We ran DFT-r2SCAN on Mg2Sc3CrS8 (space group R-3m) and found that its shear modulus of elasticity is 30 GPa and its Young's modulus of elasticity is 79 GPa.

We ran DFT-r2SCAN on Pt2BiTe (space group P-6m2) and found that its average Bader volume per Pt atom is 21.4 Å^3, its average Bader volume per Bi atom is 22.5 Å^3 and its average Bader volume per Te atom is 24.6 Å^3.

When TaPd7 (space group I4/mmm) is calculated with DFT-r2SCAN, the 5d orbital population per Ta atom (occupied states) is 3.6, the mean energy of the filled tantalum 5d states measured from the Fermi level is -3.71 eV, the 4d orbital population per Pd atom (occupied states) is 9.3 and the mean energy of the filled palladium 4d states measured from the Fermi level is -3.00 eV.

When SnB2S4 (space group P2_1/c) is calculated with DFT-r2SCAN, the splitting of the top two valence bands is 0.00 eV.

We ran DFT-r2SCAN on TaNbO4 (space group Cmmm) and found that its incompressibility is 261 GPa.

We ran DFT-r2SCAN on RhVO4 (space group Pnc2) and found that its shear modulus of elasticity is 89 GPa and its Young's modulus of elasticity is 234 GPa.

We ran DFT-HSE06 on La2CrO6 (space group C2/c) and found that its formation energy from the elements is -2.75 eV per atom.

When hexagonal Mg(10-10)/A15 Nb3Au(100) is calculated with r2SCAN+rVV10, the work of separation (WoS) is 2.75 J/m², the minimum atom–atom distance between film and substrate is 2.52 Å and the work function of Mg minus that of Nb3Au is -0.949 eV.

We ran DFT-r2SCAN on Sr2In3Ga (space group Cm) and found that its EFG Vzz (Ga) is -1.40 ×10²¹ V/m², its EFG asymmetry parameter η at the Ga site is 0.34, its abs(CQ) for Ga is 5.78 MHz and its highest nuclear quadrupole resonance frequency of gallium is 2.94 MHz.

We ran r2SCAN+rVV10 with HSE06 band edges on interstitial H in LaSbS2Br2 (space group P21/c) (in the growth that favours it most) and found that its formation energy at the VBM for charge state +1 is -0.22 eV, its formation energy at the VBM for charge state 0 is 1.84 eV and its formation energy at the VBM for charge state -1 is 3.25 eV.

We ran r2SCAN+U+rVV10 on CdCl2-type CoCl2 (T = 300 K) and found that its cubic anharmonic force as a percentage of the harmonic force at classical thermal displacements is 20, its 4ph percentage of the scattering rate of heat-carrying modes is 7 and its percentage contribution of tunneling to thermal conductivity is 2.

When RaEuZr2O6 (space group P4/mmm) is calculated with DFT-r2SCAN, the unsigned on-site spin magnetic moment (Eu, w/ SOC) is 6.83 μB and the total spin moment (SOC included) is 6.97 μB per formula unit.

We ran DFT-r2SCAN on ScMg2In5 (space group I4/mmm) and found that its reflectivity at 450 nm is 72 %, its reflectivity at 550 nm is 76 %, its reflectivity at 633 nm is 78 % and its reflectivity at 650 nm is 78 %.

When BaYAgSSe2 (space group Cmcm) is calculated with PET-MAD-S 1.6+D3(BJ) (machine-learned potential), the wavenumber of the lowest-lying optical phonon at the Brillouin zone centre (negative if imaginary) is 55.13 cm⁻¹, the average lattice thermal conductivity at room temperature is 2.443 W m-1 K-1 and the Tr(κL)/3 at room temperature with zero isotopic mass variance is 2.462 W m-1 K-1.

We ran r2SCAN shifted to the HSE06 gap on γ-Er2Si2O7 (remark: 4f levels left out) and found that its direct absorption onset at α = 1 μm⁻¹ is 7.37 eV, its theoretical E_onset − Eg is 0.65 eV, its direct absorption onset at α = 10 μm⁻¹ is 8.05 eV, its α_direct at λ = 589 nm is 0.00 per μm and its ideal solar cell efficiency η (thickness L = 0.5 μm, direct absorption) is 0.0 %.

When Pt2Sn3 (space group P6_3/mmc) is calculated with DFT-r2SCAN, the plasma frequency along the a axis is 6.3 eV and the plasma energy along the c axis is 4.1 eV.

When M'-LuTaO4 (-2% (100) biaxial strain) is calculated with HSE06+BSE (remark: doubtful), the binding energy Eb of the lowest-energy direct exciton is 0.962 eV, the excitation energy of the lowest-lying bright excitonic state is 5.081 eV and the real part of the complex refractive index at 589 nm with excitonic effects is 2.220.

When Na3MoO3F3 (space group R3) is calculated with DFT-r2SCAN, the atomic volume is 13.0 Å^3/atom. Experiment gives Na3MoO3F3 (R3) a volume of 13.31 Å³/atom (diffraction).

When hexagonal Ti2AlC(0001)/α-Th(111) is calculated with r2SCAN+rVV10, the work of separation (WoS) is 3.11 J/m², the minimum atom–atom distance between film and substrate is 2.99 Å and the work function of Ti2AlC minus that of Th is 1.23 eV.

When La2CoCu2 (space group C2/m) is calculated with DFT-r2SCAN, the elastic constant C44 is 12.9 GPa, the elastic constant C55 is 24.4 GPa, the elastic constant C66 is 13.4 GPa, the elastic constant C15 is 1.3 GPa, the elastic constant C25 is 5.1 GPa and the elastic constant C35 is 6.5 GPa.

When Sr2MnWO6 (space group P2_1/c) is calculated with r2SCAN+U, the F_vib(50 K) is 57 meV per atom, the F_vib(100 K) is 55 meV per atom, the F_vib(200 K) is 43 meV per atom, the F_vib(298 K) is 23 meV per atom, the F_vib(600 K) is -77 meV per atom and the F_vib(1000 K) is -266 meV per atom.

We ran DFT-r2SCAN on Ta3V2B6 (space group Cmmm) and found that its ρλ figure of merit along the worst transport axis is 14.8 ×10⁻¹⁶ Ω m².

When a-Ge–Sb–Te (23 at.% Ge, 42 at.% Sb and 35 at.% Te) is calculated with r2SCAN+rVV10 (remark: a learned potential made the glass; this method failed its lab check; its conductivities tend to be low), the Allen-Feldman thermal conductivity at 600 K is 0.159 W m-1 K-1.

When TiSnS2 (space group P3m1) is calculated with r2SCAN+rVV10, the ħω_p (intraband, unscreened) is 5.07 eV, the lowest bare plasma energy over all polarisations is 3.22 eV, the lowest plasmon frequency is 7.83 eV, the −ε1/ε2 at 633 nm is 0.25 and the solar absorptance of an opaque sample is 46 %.